Calculated properties

When Sc4SiSe3 [I4/mmm] (+2% uniaxial strain along [100]) is calculated with r²SCAN, the DOS within ~0.2 eV of EF is 0.419 states/eV per atom, the strain energy per atom is 4.667 meV atom⁻¹ and the σ_uniaxial (tensile > 0) is 3.465 GPa.
When TiMoC [Cm] is calculated with LAK, the DOS within ~0.2 eV of EF is 0.418 states/eV per atom.
When TiC [P63/mmc] is calculated with HSE, the DOS within ~0.2 eV of EF is 0.166 states/eV per atom and the average vF is 6.248 10⁵ m/s.
When HfNb2Mo [Immm] is calculated with WC, the DOS within ~0.2 eV of EF is 1.124 states/eV per atom and the average vF is 4.070 10⁵ m/s.
When PtAl3 [P-3m1] is calculated with optB88-vdW, the DOS within ~0.2 eV of EF is 0.345 states/eV per atom and the average vF is 7.010 10⁵ m/s.
When Ti7Sn [I4/mmm] is calculated with r²SCAN (remark: doubtful), the DOS within ~0.2 eV of EF is 0.942 states/eV per atom, the DOS spin polarization near EF is 14.68 %, the G_Hill is 39.77 GPa, the VRH-averaged elastic modulus E is 106.3 GPa, the C11 is 174.8 GPa and the C12 is 61.21 GPa.
When Nb4Rh [I4/m] is calculated with LDA, the DOS within ~0.2 eV of EF is 0.717 states/eV per atom.
When V5MnFe4 [P4/mmm] is calculated with WC, the DOS within ~0.2 eV of EF is 1.091 states/eV per atom, the DOS spin polarization near EF is 49.80 % and the highest spin moment of any atom is 1.463 μB.
When TiGe [Pnma] is calculated with r²SCAN, the DOS within ~0.2 eV of EF is 0.294 states/eV per atom.
We ran GGA-PBEsol on La6InGe2 [P-62m] and found that its DOS within ~0.2 eV of EF is 1.068 states/eV per atom, its G_Hill is 17.69 GPa, its VRH-averaged elastic modulus E is 47.66 GPa, its C11 is 75.89 GPa, its C12 is 44.20 GPa and its C13 is 41.27 GPa.
When V2Rh3 [Immm] is calculated with HLE17, the DOS within ~0.2 eV of EF is 1.188 states/eV per atom.
We ran HLE17 on Cd3SeTe2 [P-3m1] and found that its DOS within ~0.2 eV of EF is 0.229 states/eV per atom.
When BaPdIn [C2/m] is calculated with OFR2, the DOS within ~0.2 eV of EF is 0.669 states/eV per atom.
We ran HSE on Mg2ZrRh4Ge [P4/mmm] and found that its DOS within ~0.2 eV of EF is 0.180 states/eV per atom, its G_Hill is 77.84 GPa, its VRH-averaged elastic modulus E is 203.4 GPa, its C11 is 274.7 GPa, its C12 is 112.7 GPa and its C13 is 138.6 GPa.
We ran HISS on ScHfMo4 [F-43m] (P = 10 GPa) and found that its DOS within ~0.2 eV of EF is 0.550 states/eV per atom.
We ran HSE on the (11-20) surface of LaAlSi2 [P-3m1] (6.2 Å film) (remark: doubtful) and found that its DOS within ~0.2 eV of EF is 0.215 states/eV per atom.
We ran GGA-PBEsol on Li3Tl [Fm-3m] and found that its DOS within ~0.2 eV of EF is 0.383 states/eV per atom and its average vF is 8.593 10⁵ m/s.
When Ti2V2C3N [Cmmm] is calculated with HSE12s, the DOS within ~0.2 eV of EF is 0.306 states/eV per atom.
We ran rev-vdW-DF2 on PdTaNbTe6 [Cm] and found that its DOS within ~0.2 eV of EF is 0.285 states/eV per atom.
We ran AM05 on AgNbMoAl [P4mm] and found that its DOS within ~0.2 eV of EF is 0.819 states/eV per atom and its average vF is 3.086 10⁵ m/s.
When BaAgZnAs2 [I-4m2] (cell parameters taken from BaCuZnAs2) is calculated with rSCAN, the DOS within ~0.2 eV of EF is 0.373 states/eV per atom.
We ran r²SCAN on Pt2Ni3Al5 [P2/m] (ε_[001] = -2.4%, uniaxial) and found that its DOS within ~0.2 eV of EF is 0.336 states/eV per atom, its strain energy per atom is 2.481 meV atom⁻¹ and its σ_uniaxial (tensile > 0) is -2.421 GPa.
We ran r²SCAN+SOC on CoTe2 [P-3m1] and found that its DOS within ~0.2 eV of EF is 0.479 states/eV per atom.
When NbMo (311) [Fd-3m] (slab thickness = 7.7 Å) is calculated with optPBE-vdW, the DOS within ~0.2 eV of EF is 1.020 states/eV per atom.
We ran optB86b-vdW on LaCu2Si3 [P6/mmm] and found that its DOS within ~0.2 eV of EF is 0.314 states/eV per atom.
When ReB3 [R-3m] is calculated with LDA, the DOS within ~0.2 eV of EF is 0.323 states/eV per atom.
We ran r²SCAN on RhAl7 [P-6m2] (P = 10 GPa) and found that its DOS within ~0.2 eV of EF is 0.309 states/eV per atom.
When Ba2Pd6GaAs [R-3m] (ε_[0001] = -1.5%, uniaxial) is calculated with r²SCAN (remark: doubtful: the average over energy may be far from the value at the Fermi level itself, and can even change the other way), the DOS within ~0.2 eV of EF is 0.279 states/eV per atom.
When Pd2Si [P63/mmc] is calculated with rSCAN, the DOS within ~0.2 eV of EF is 0.415 states/eV per atom.
When NiSi2 [Fm-3m] is calculated with GGA-PBEsol, the DOS within ~0.2 eV of EF is 0.298 states/eV per atom, the average vF is 6.585 10⁵ m/s, the direction-averaged ωp is 5.520 eV and the orientation-averaged ρλ product is 12.91 10⁻¹⁶ Ω m². Experimentally, it has a plasma energy of 4.6 eV (Drude fit to optical constants).
We ran AM05 on Cr8Ir [I4/mmm] (ε_[001] = +3%, uniaxial) and found that its DOS within ~0.2 eV of EF is 1.102 states/eV per atom.
When Hf3Ga5 [Pmmm] is calculated with r²SCAN+SOC, the DOS within ~0.2 eV of EF is 0.432 states/eV per atom.